formula & symmetry & system & expt. & functional & remark & volume [Å³ per atom] \\
\hline
GaAl2P3 & I-4m2 & - & - & GFN1-xTB (tight binding) & - & 21.8 \\
K$_{6}$Zn$_{2}$O$_{5}$ & I$\bar{4}$2m & - & - & r²SCAN & - & 18.9 \\
CSi$_{2}$ & I$\bar{4}$m2 & - & - & PET-MAD-S 1.6 (machine-learned potential) & - & 12.8 \\
La$_{2}$MgGeO$_{6}$ & Fm$\bar{3}$m & - & - & r²SCAN & - & 11.6 \\
ScZr$_{2}$N & P6$_{3}$/mmc & - & - & r²SCAN & - & 18.4 \\
TiSiO$_{4}$ & F$\bar{4}$3m & - & - & r²SCAN & doubtful: the cell's symmetry or starting geometry may have kept it from a lower structure & 20.5 \\
HfNb$_{4}$Sb$_{3}$Te & Cm & - & - & r²SCAN & - & 22.2 \\
LaCuO$_{2}$ & C2/m & - & LaCuO2 (R-3m): volume = 18.10 Å³/atom (diffraction) & PBEsol & doubtful: it relaxed to a cell whose proportions differ from the given one's by over 8% & 17.7 \\
ScOF & Pmmn & - & ScOF (P21/c): volume = 11.46 Å³/atom (diffraction) & r2SCAN+D4 & - & 11.6 \\
beta-BaCu$_{2}$S$_{2}$ & - & +2% equibiaxial strain in (001) & unstrained BaCu2S2 (Pnma): volume = 19.51 Å³/atom (diffraction) & AM05 & - & 19.0 \\
Li$_{4}$ZnFe$_{3}$O$_{8}$ & R$\bar{3}$m & - & - & r²SCAN & - & 9.0 \\
BiS2 & C2/m & - & - & r2SCAN+rVV10 & - & 24.0 \\
TlInSn$_{2}$S$_{4}$ & P2/m & - & - & r2SCAN+rVV10 & - & 23.6 \\
SrFe$_{2}$Ni$_{3}$ & P6/mmm & - & - & r²SCAN & - & 15.0 \\
CeOs2Si2 & I4/mmm & - & - & r²SCAN & - & 17.2 \\
Sn & P6$_{1}$22 & - & Sn (I41/amd): volume = 27.05 Å³/atom (diffraction) & PBE & - & 39.6 \\